DFT results

At the r2SCAN+rVV10 level, La3YTe6 in R-3c shows a calculated band gap of 1.14 eV. According to r2SCAN+rVV10, LiYSiSe4 in No. 40 has a total magnetic moment per atom of 0.00 μ_B/atom. According to PBE+D3, AuGa2 in No. 225 (at 2.5 GPa) has an average volume per atom of 18.5 Å3/atom. In the lab, AuGa2 (Fm-3m) at ambient pressure shows a volume of 18.57 Å³/atom (diffraction). According to r2SCANh, Ag2InBSe4 in No. 82 has a calculated band gap of 1.55 eV. At the strained cells' levels (r2SCAN, without spin-orbit coupling) level, Li4MgSeS2 in R-3m (temperature: 300, bands: hse06, carriers: holes, doping: 19) shows a deformation potential E_def of the valence band of 3.3 eV. According to r2SCAN+rVV10, LiTlS in P4/nmm has a calculated direct gap Eg^dir of 1.64 eV. At the DFT (PBE) level, PdCu2 in No. 164 shows a calculated density of 9.75 g/cm³, a cohesive energy of the solid of 3.64 eV atom⁻¹ and a total density of states (TDOS) at EF of 0.44 per eV per atom. According to optB88-vdW, rock-salt ScS in Fm-3m has an electronic density of states near the Fermi level (within about 0.4 eV) of 0.498 states/eV per atom. At the DFT (PBE) level, HgF2 in No. 189 shows a total magnetic moment per atom of 0.00 μ_B/atom. At the DFT (PBEsol) level, ordered In0.75Ga0.25Sb in No. 215 shows an a of 6.419 Å, a calculated density of 5.657 g/cm³ and an average nearest-neighbor distance of 2.731 Å. According to DFT (r2SCAN), Na2CdCl4 in Pbam has a rigidity modulus of 12.3 GPa and an elastic modulus of 32 GPa. At the DFT (r2SCAN) level, Mg2FeH6 in No. 225 shows an enthalpy of formation of -0.32 eV atom⁻¹. Experiment gives it a formation enthalpy of -232.2 kJ/mol. According to rev-vdW-DF2, an isolated sheet of paralaurionite (HPbOCl) (2 layers) has a cleaving energy of 0.45 J/m^2. At the r2SCAN+rVV10, for the best-conducting or the mean polarisation level, ThSiTe in No. 129 shows a lowest plasmon energy (best-conducting or mean polarization) of 16.44 eV. According to a symmetry test for polarity (on r2SCAN+rVV10's structure), NbO2I in No. 62 has an ideal switching field of 0.0 MV/cm. At the r2SCAN+rVV10 level, KCrCl2 in No. 12 shows a maximum local magnetic moment of 3.77 μB, a saturation magnetization of 0.00 T and a magnetic energy difference ΔE = E_other − EFM (lowest-energy other order) of -83 meV per magnetic atom.